First-principles data

| formula | symmetry | system | theory | atomic volume [Å³/atom] | experiment |
|---|---|---|---|---|---|
| TaVWMo | Cmmm | - | DFT-r2SCAN | 15.7 | - |
| RuAg2Zn5 | I4/mmm | - | DFT-r2SCAN | 14.5 | - |
| intermetallic NbW<sub>5</sub>Ga<sub>2</sub> | P-4m2, No. 115 | - | DFT-PBEsol | 15.4 | - |
| Ga<sub>2</sub>SSe<sub>2</sub> | Cc, No. 9 | - | PET-OMAD-S+D3(BJ) (machine-learned potential) | 22.3 | - |
| silver lead tin chloride (Ag<sub>2</sub>PbSnCl<sub>6</sub>) | R3, No. 146 | - | DFT (LDA) | 25.0 | - |
| Ge2SeTe | Cm | +3% biaxial strain in the (001) plane | DFT-PBEsol | 24.9 | - |
| LaCoC2 | P41 | - | DFT-r2SCAN | 13.5 | - |
| yttrium ruthenium indium carbide (Y<sub>2</sub>RuInC) | P4/mmm, No. 123 | - | DFT-r2SCAN | 19.8 | - |
| C<sub>38</sub>H<sub>40</sub>Cl<sub>6</sub>N<sub>6</sub>O<sub>2</sub>S<sub>2</sub> | P-1, No. 2 | at 1 GPa | r2SCAN+D3(BJ) | 9.9 | C38H40Cl6N6O2S2 (P-1) at ambient pressure: volume = 11.05 Å³/atom (173 K, diffraction) |
| potassium strontium indium arsenide (K<sub>2</sub>SrInAs<sub>2</sub>) | Pmc2<sub>1</sub>, No. 26 | - | r2SCAN+rVV10 | 30.2 | - |
| C<sub>14</sub>H<sub>15</sub>ClO<sub>2</sub>S | P-1, No. 2 | - | r2SCAN+rVV10 | 9.3 | - |
| ScNiRu | Imma | - | DFT-r2SCAN | 14.8 | - |
| BiCoGeO<sub>5</sub> | P2<sub>1</sub>2<sub>1</sub>2<sub>1</sub>, No. 19 | - | r2SCAN+U+rVV10 | 11.0 | - |
| titanium hafnium copper germanide (TiHfCu<sub>2</sub>Ge<sub>4</sub>) | P4mm, No. 99 | - | DFT-r2SCAN | 15.5 | - |
| MgHf(BO<sub>3</sub>)<sub>2</sub> | R-3, No. 148 | - | r2SCAN+rVV10 | 9.7 | - |
| intermetallic Mg<sub>14</sub>AgAl | P4/mmm, No. 123 | - | DFT-r2SCAN | 21.4 | - |
| MoCr5 | C2/m | - | DFT-r2SCAN | 12.1 | - |
| Ti<sub>2</sub>SiGe | Pmmm, No. 47 | - | LAK | 15.6 | - |
| CeLaCs2S4 | P2/m, #10 | - | r2SCAN+rVV10 | 31.9 | - |
| barium copper phosphide (BaCuP) | P6<sub>3</sub>/mmc, No. 194 | - | DFT-HSE06 | 23.6 | - |
| intermetallic TaW<sub>5</sub> | P-3m1, No. 164 | - | DFT-HSE06 | 16.1 | - |
| barium lead bromide (Ba<sub>4</sub>PbBr<sub>10</sub>) | Immm, No. 71 | - | r2SCAN+rVV10 | 36.5 | - |
| CsCuHg2Cl8 | P-1 | - | r2SCAN+rVV10 | 28.4 | - |
| magnesium cadmium sulfide (MgCdS<sub>2</sub>) | R3m, No. 160 | - | MACE-MPA-0 (machine-learned potential) | 24.7 | - |